With HSE06, we obtain for ordered Hg₀.₇₅Zn₀.₂₅S₀.₅Te₀.₅ (Pmm2) (+1.2% (001) biaxial strain) a calculated direct band gap of 0.263 eV. Calculations on C₁₂H₂₈O₄P₂PtS₄ (P-1) with HSE06 yield a calculated minimum vertical gap between the valence and conduction bands of 3.85 eV, a calculated band gap with SOC of 3.68 eV and a calculated Eg^dir (with SOC) of 3.78 eV. With HSE06 with spin–orbit coupling, we obtain for electrons in the conduction band of CuSrSb (P6₃/mmc) an absolute Seebeck coefficient S(T = 300 K) at doping level N = 1e+18 cm⁻³ of -495 μV K⁻¹, an absolute Seebeck coefficient S(T = 300 K) at doping level N = 1e+19 cm⁻³ of -431 μV K⁻¹, an absolute Seebeck coefficient S(T = 300 K) at doping level N = 1e+20 cm⁻³ of -242 μV K⁻¹ and an absolute Seebeck coefficient S(T = 300 K) at doping level N = 1e+21 cm⁻³ of -93 μV K⁻¹. With r2SCAN, we obtain for chalcopyrite Ga₀.₅Al₀.₅As a hole polaron binding energy (Fröhlich model) of 9 meV and an electron Fröhlich polaron binding energy of 7 meV. With PET-OMAD-S+D3(BJ) (machine-learned potential), we obtain for ordered GaAs₀.₅Sb₀.₅ (P-4m2) (+0.75% (001) biaxial strain) a lattice thermal conductivity (κxx + κyy + κzz)/3 at room temperature of 15.86 W/m-K, a κL (⊥ c, 300 K) of 16.79 W/m-K, a lattice contribution to the c-axis thermal conductivity at room temperature of 14.00 W/m-K and an average κL at room temperature (isotopically pure) of 16.11 W/m-K. Calculations on ilmenite-type sodium niobate (R-3) with r2SCAN yield an a-axis lattice thermal conductivity at room temperature (r2SCAN, phonon BTE) of 6.10 W/m-K, a κ_lat,b (300 K, BTE, r2SCAN) of 6.10 W/m-K, a κph ∥ c (300 K, BTE, r2SCAN) of 2.85 W/m-K, a mean free path above which phonons carry half of the heat at room temperature (Boltzmann transport, r²SCAN) of 22.7 nm, a lattice contribution to the thermal conductivity at room temperature (directional average, single isotope per element, r2SCAN + BTE) of 5.02 W/m-K and a four-phonon scattering rate of heat-carrying phonons normalized to their total rate at room temperature (Boltzmann equation, r2SCAN functional) of 6.8 %. Calculations on CsZnScS3 (Cmcm) with Boltzmann equation in the hybrid HSE06 yield a coherence fraction κC/κL at room temperature (HSE06, BTE) of 6.40 %, a κL,max/κL,min at room temperature (HSE06, BTE) of 4.34, a κL along the lowest-κ direction at room temperature (HSE06, BTE) of 0.82 W/m-K, a mean ratio of phonon linewidth to phonon frequency at room temperature from the Boltzmann equation with HSE06 force constants of 2.42 % and an average lattice thermal conductivity at room temperature (HSE06) of 2.21 W/m-K. Calculations on alpha-quartz SiO2 (P3221) (at 8 GPa) with DD-RSH-CAM yield a calculated direct band gap of 11.40 eV. Experimentally, SiO2 (P42/mnm) at ambient pressure has an optical gap of 8.75 eV (single crystal, 290 K, optical absorption threshold).